Calculated properties

Formula; Symmetry; System; Method; Result; expt.
Ba2ZnSeO6; Fm-3m; +2.4% biaxial strain in the (001) plane; HSE; "calculated smallest direct gap 1.477 eV; energy relative to the unstrained cell 3.714 meV/atom; mean in-plane stress, positive in tension 1.998 GPa"; -
potassium indium selenide (KInSe₂); I4̄2d, no. 122; -; HSE; "calculated smallest direct gap 2.367 eV; hole mass (harmonic mean over directions) 0.685 m_e"; KInSe2 (C2/c): band gap = 2.71 eV (film, UV/visible spectroscopy)
C₄H₁₂Cl₂PtS₂; P2₁/c, no. 14; at 1 GPa; rVV10; calculated smallest direct gap 2.384 eV; -
silver aluminum oxide (AgAlO₂); Pna2₁, no. 33; -; PBEsol+D3(BJ); calculated smallest direct gap 0.893 eV; -
Ba₂SBr₂; R3̄m, no. 166; -; HSE; calculated smallest direct gap 4.510 eV; -
SrBeSbH; P3m1, no. 156; -; HSE; calculated smallest direct gap 2.755 eV; -
aluminum gallium tin iodide (AlGaSnI₆); R3, no. 146; uniaxial [11̄00] strain of +1%; rVV10; calculated smallest direct gap 1.899 eV; -
barium lanthanum tin oxide (BaLa₂SnO₆); R3̄, no. 148; -; WC; calculated smallest direct gap 3.823 eV; -
zinc titanium tin oxide (Zn₂TiSnO₆); R3, no. 146; -; HSE; calculated smallest direct gap 4.604 eV; -
Hg₃Zn₃S₅Se; P3m1, no. 156; -; HSE; calculated smallest direct gap 1.335 eV; -
ordered Sc₀.₅Al₀.₅N; R3̄m, no. 166; at 10 GPa; HSE; calculated smallest direct gap 3.824 eV; -
Cs₂HfClBr₅; I4mm, no. 107; -; LAK; calculated smallest direct gap 3.850 eV; -
SnB2O3F2; P31m; -; HSE; "calculated smallest direct gap 6.020 eV; hole mass (harmonic mean over directions) 1.494 m_e"; -
YAlO3; R-3c; +1.2% biaxial strain in the (0001) plane; WC; calculated smallest direct gap 4.949 eV; -
scandium yttrium nitride (Sc₅YN₆); P2/m, no. 10; -; r²SCAN; calculated smallest direct gap 0.358 eV; -
HfSeH₂; Pmn2₁, no. 31; under uniaxial strain of +2% in the [100] direction, other dimensions fixed; MVS; calculated smallest direct gap 0.619 eV; -